DFT results

1. cubic Rb₂S: HSE06+D3 formation energy -1.22 eV per atom [expt.: formation enthalpy -1.25 eV/atom (298 K, thermochemical tables)]
2. YMoB4 [Pbam]: r2SCAN+rVV10 formation energy -0.69 eV per atom
3. Bi2TiO5 [Cmc21]: r2SCANh formation energy -2.06 eV per atom
4. YCrO₄ [No. 141]: LAK formation energy -2.84 eV per atom